First-principles data

| Formula | Symmetry | System | Method | Remark | Result | measured |
|---|---|---|---|---|---|---|
| Ti2Ni8IrPtAl4 | Pmmm, orthorhombic | - | DFT-r2SCAN | - | volume 12.3 Å³/atom | - |
| CsCl-type HfNi | - | - | DFT-r2SCAN | - | density 12.48 g/cm³; cohesive energy 5.89 eV/atom; states at Fermi level 0.786 per eV per atom | - |
| BiCuOSe (bismuth copper selenium oxide) | P4/nmm, tetragonal | Cu-site vacancy | DD-RSH-CAM | - | transition level above valence band (0/-1) 0.00 eV; transition level below conduction band (0/-1) 1.26 eV | - |
| Sc4Ta2Ga3N3 | C2/c | - | DFT-r2SCAN | - | field gradient Vzz (Ta) 7.69 ×10²¹ V/m²; field gradient's asymmetry (Ta) 0.34; quadrupole coupling size (Ta) 590 MHz; highest NQR line (Ta) 125 MHz | - |
| Ag2HgGeTe4 | I-4 | electrons | r2SCAN with spin–orbit coupling | The undoped crystal's own electrons and holes change the coefficient by 10 μV/K or more up to 10¹⁸ per cm³ at 300 K, up to 10¹⁹ at 600 K and up to 10²⁰ at 900 K, and the second set's often at heavier doping and lower temperature too. Those values hang on the gap, and on giving electrons and holes the same relaxation time. r2SCAN usually makes a gap too narrow. HSE06 gives these bands a gap of 0.33 eV | Seebeck coefficient at 900 K (doping 1e+18 per cm³) -54 μV/K; Seebeck coefficient at 900 K (doping 1e+19 per cm³) -96 μV/K; Seebeck coefficient at 900 K (doping 1e+20 per cm³) -160 μV/K | - |
| TaMo3S7Se | P3m1, trigonal | Cl on the Se site, sublattice concentration 1/4 | r2SCAN+D3(BJ)+SOC | - | density of states within about 0.4 eV of the Fermi level 0.288 states/eV per atom | - |
| reidite (zirconium orthosilicate) | - | at 5 GPa | SCAN+rVV10 | - | volume 9.6 Å³/atom | ZrSiO4 (I41/a) at ambient pressure: volume = 9.81 Å³/atom (diffraction) |
| Ca2PdGa5 | Cmcm, orthorhombic | - | DFT-r2SCAN | - | formation energy -0.56 eV/atom | - |
| Sr2Pd3ZnGa4 | P-4m2, tetragonal | - | DFT-r2SCAN | - | interband ε2 (3 eV) 4.9; interband ε2 (5 eV) 5.1 | - |
| Ti2AlN | P63/mmc, hexagonal | isolated Au impurity | DFT-r2SCAN | it replaces Al; with a chemical potential of -0.78 eV for the replaced atom | heat of solution from its element -0.59 eV | - |
| TaRh2Zn | I4/mmm, tetragonal | (1 0 0) surface, 10.2-Å-thick slab | r2SCAN+SOC | - | surface energy 2.55 J/m2 | - |
| LiCuGa2Se4 | I-4, tetragonal | - | DFT-PBEsol | - | hole mass (harmonic mean over directions) 0.328 m_e; shear modulus (Hill average) 23.24 GPa; Young's modulus (Hill average) 60.89 GPa; elastic constant C11 72.56 GPa; elastic constant C12 42.36 GPa | - |
| Ni–Zr–Cu glass (59 at.% Ni, 34 at.% Zr and 7 at.% Cu) | - | - | DFT-r2SCAN | a learned potential made the glass; not converged | thermopower at 300 K -0.8 μV/K | - |
| K3F2Cl | P-3m1 | - | PET-MAD-S 1.6 (machine-learned potential) | - | volume 22.4 Å³/atom | - |
| SnV2O6 | P-31m, trigonal | - | DFT-r2SCAN | - | volume 10.4 Å³/atom | - |
| BaFeF4 | Cmc21, orthorhombic | - | HSEsol | - | calculated band gap 3.80 eV | - |
| SrGd2O4 | Pnma | - | DFT-r2SCAN | - | lead of the best altermagnetic order over the best other -1.7 meV per magnetic atom | - |
| NaNO2 | Imm2 | - | DFT-r2SCAN | signs depend on the cell's orientation | ions' part of the Pockels coefficient (r23) -0.05 pm/V; ions' part of the Pockels coefficient (r42) 0.70 pm/V; ions' part of the Pockels coefficient (r33) 0.13 pm/V; ions' part of the Pockels coefficient (r51) -0.09 pm/V; ions' part of the Pockels coefficient (r13) 0.09 pm/V | - |
| Sr14CaLa | P4/mmm, tetragonal | - | DFT-r2SCAN | - | cohesive energy 1.91 eV/atom; density 2.66 g/cm³ | - |
| ZrRuCoMg | F-43m | on the lattice of ZrRuCoAl | AM05 | - | magnetic moment 0.00 μB/atom | - |
| Ca8MgPd2 | C2/m, monoclinic | - | DFT-r2SCAN | - | field gradient Vzz (Mg) -0.79 ×10²¹ V/m²; field gradient's asymmetry (Mg) 0.01; quadrupole coupling size (Mg) 3.82 MHz; highest NQR line (Mg) 1.15 MHz; field gradient Vzz (Pd) -2.30 ×10²¹ V/m²; field gradient's asymmetry (Pd) 0.38 | - |
| BiAuO2 | P21/m, monoclinic | - | r2SCAN+rVV10 | without LO-TO splitting | highest zone-center phonon 617 cm-1 | - |
| amorphous C:H (36 at.% H, ρ = 1.970 g/cm³) | - | - | r2SCAN+rVV10 | a learned potential made the glass | Young's modulus 170.946 GPa; mean coordination 3.335; mean bond length 1.464 Å; formation energy 0.215 eV/atom; pressure 6.732 GPa | - |
| IrPTe | P213, cubic | temperature: 300 K | DFT-r2SCAN | - | lattice thermal conductivity 38 W/(m K); isotopically pure lattice thermal conductivity 40 W/(m K); lattice thermal conductivity in 100 nm grains 14 W/(m K); lattice thermal diffusivity 19 mm²/s; isochoric heat capacity 2.00 MJ/(m³ K); heat capacity weighted anharmonic linewidth percent of frequency 0.19 | - |
| C9H10Cl2N2 | P-1, triclinic | - | r2SCAN+rVV10 | - | energy above hull 193 meV/atom; cohesive energy 4.77 eV/atom; density 1.56 g/cm³ | - |
| alpha-gallium(III) nitride | - | Si on the Ga site next to an interstitial H atom | DFT-HSE06 | - | net spin moment (charge +2) 0 μB; net spin moment (charge 0) 0 μB | - |
| Y2Sc3Ir2 | C2/m, monoclinic | - | DFT-r2SCAN | - | plasma frequency 2.14 eV; rms Fermi velocity 2.19 ×10⁵ m/s; resistivity times mean free path 25.4 ×10⁻¹⁶ Ω m²; lowest plasma frequency 1.53 eV; highest plasma frequency 2.51 eV; resistivity times mean free path along best axis 18.0 ×10⁻¹⁶ Ω m² | - |
| Mg3Pt4Ga4 | Immm | - | DFT-r2SCAN | - | volume 16.8 Å³/atom | - |
| Er2(C2O4)(HPO3)2·4H2O | P-1, triclinic | - | DFT-r2SCAN | 4f levels left out | energy above hull 114 meV/atom; density 3.58 g/cm³ | - |
| TaNi3Pt4 | I4/mmm, tetragonal | (1 0 1) surface, a half layer of Ni termination above Pt, Ni, Pt and Ta | DFT-r2SCAN | - | surface energy 2.46 J/m2 | - |
| Mg0.125Zn0.875SiN2 | Pna21, orthorhombic | random-alloy phase | DFT-r2SCAN | - | mean nearest neighbour distances (Mg–N) 2.07 Å; mean nearest neighbour distances (Zn–N) 2.05 Å | - |
| C24H14 | P21/c, monoclinic | - | r2SCAN+rVV10 | - | electron effective mass 3.00 m_e | - |